{"formula": "Zn4B6SO12 (I-43m, Z = 2, 280 K, diffraction)", "source": "measured", "unit cell volume": "445.5 Å³, or 9.69 Å³ per atom"}
{"formula": "CsCu2I3 (Cmcm, 24 atoms per cell, diffraction)", "source": "measured", "unit cell volume": "838.6 Å³, or 34.94 Å³ per atom"}
{"formula": "TbGe2Pt (Immm, Z = 8, diffraction)", "source": "measured", "unit cell volume": "612.5 Å³, or 19.14 Å³ per atom"}
{"formula": "AmAs (NaCl type, Fm-3m, Z = 4)", "source": "measured", "unit cell volume": "202.9 Å³, or 25.36 Å³ per atom"}
{"formula": "RhSe2 (pyrite, Pa-3, Z = 4, 66.7 at.% Se, X-ray powder diffraction)", "source": "measured", "unit cell volume": "216.2 Å³, or 18.02 Å³ per atom"}
{"formula": "SrFeF5 (P21/c, Z = 8, diffraction)", "source": "measured", "unit cell volume": "753.5 Å³, or 13.46 Å³ per atom"}
{"formula": "NiH8I2O10 (P21/c, 42 atoms per cell, diffraction)", "source": "measured", "unit cell volume": "451.4 Å³, or 10.75 Å³ per atom"}
{"formula": "Ge3Rh5 (Pbam, Z = 2, cell quoted from ICSD 42776)", "source": "measured", "unit cell volume": "221.5 Å³, or 13.84 Å³ per atom"}
{"formula": "MgSc2Se4 (spinel, Fd-3m, 56 atoms per cell)", "source": "measured", "unit cell volume": "1374 Å³, or 24.54 Å³ per atom"}
{"formula": "C8O4Se2 (Pnnm, Z = 2, crystal structure determination)", "source": "measured", "unit cell volume": "431 Å³, or 15.39 Å³ per atom"}
{"formula": "FeH4Br3N (P63, 18 atoms per cell, 295 K, powder neutron diffraction)", "source": "measured", "unit cell volume": "300.1 Å³, or 16.67 Å³ per atom"}
{"formula": "NaCoO2 (O3-type layered, R-3m, hexagonal axes, 12 atoms per cell, 300 K, hexagonal setting, synchrotron powder XRD)", "source": "measured", "unit cell volume": "112.5 Å³, or 9.37 Å³ per atom"}
{"formula": "YNi9In2 (YNi9In2 type, P4/mbm, Z = 2)", "source": "measured", "unit cell volume": "326.3 Å³, or 13.60 Å³ per atom"}
{"formula": "NiH (β, fcc, Fm-3m, 8 atoms per cell)", "source": "measured", "unit cell volume": "51.69 Å³, or 6.46 Å³ per atom"}
{"formula": "U2Mo (γ, C11b, I4/mmm, Z = 2)", "source": "measured", "unit cell volume": "115.5 Å³, or 19.25 Å³ per atom"}
{"formula": "MgAl2O4 (Fd-3m, 56 atoms per cell)", "source": "measured", "unit cell volume": "529.5 Å³, or 9.45 Å³ per atom"}
{"formula": "BaMnV2Ag2O8 (P-3, 14 atoms per cell, diffraction)", "source": "measured", "unit cell volume": "195.3 Å³, or 13.95 Å³ per atom"}
{"formula": "RuSi (P213, 8 atoms per cell)", "source": "measured", "unit cell volume": "104.2 Å³, or 13.03 Å³ per atom"}
{"formula": "GdMn6Ge6 (P6/mmm, 13 atoms per cell)", "source": "measured", "unit cell volume": "194.8 Å³, or 14.98 Å³ per atom"}
{"formula": "Ca3Fe2Ge3O12 (garnet, Ia-3d, 160 atoms per cell, X-ray diffraction)", "source": "measured", "unit cell volume": "1872 Å³, or 11.70 Å³ per atom"}
{"formula": "ZnO (wurtzite, P63mc, Z = 2)", "source": "measured", "unit cell volume": "47.27 Å³, or 11.82 Å³ per atom"}
{"formula": "Bi6Cl7 (Pnnm, Z = 8, diffraction)", "source": "measured", "unit cell volume": "3038 Å³, or 29.21 Å³ per atom"}
{"formula": "Cu3Sn (Cmcm, 80 atoms per cell, 293 K, diffraction)", "source": "measured", "unit cell volume": "1143 Å³, or 14.29 Å³ per atom"}
{"formula": "Sr4Al6SO12 (I-43m, 46 atoms per cell, powder X-ray diffraction)", "source": "measured", "unit cell volume": "793.3 Å³, or 17.24 Å³ per atom"}